L10 AuCu (space group P4/mmm)
functional: DFT-r2SCAN
heat of formation: -0.1 eV/atom
observed: formation enthalpy -18 kJ/mol (at 320 K, by liquid tin solution calorimetry)